r²SCAN+rVV10 run on lautite (CuAsS) finished: formation energy = -0.24 eV per atom [experiment: formation enthalpy -64.11 kJ/mol (298 K, EMF with Cu+ solid electrolyte)]
r2SCAN run on RbZn₄As₃ (space group No. 123) finished: formation energy = -0.39 eV per atom
PBEsol run on KCO₃ (space group No. 2) finished: formation energy = -1.52 eV per atom
r2SCAN run on Mg₂MoN₃ (space group No. 63) finished: formation energy = -0.89 eV per atom
r2SCAN run on Li₂MgSnS₄ (space group No. 82) finished: formation energy = -1.22 eV per atom
r²SCAN+U run on CaMnO3 (space group Pnma) finished: formation energy = -2.54 eV per atom [experiment: formation enthalpy -1238 kJ/mol, or -2.566 eV/atom (powder)]
r²SCAN+rVV10 run on Na₆BiH₂Br (space group No. 225) finished: formation energy = -0.65 eV per atom
PBE run on ReSeS, sheet finished: formation energy = -0.19 eV per atom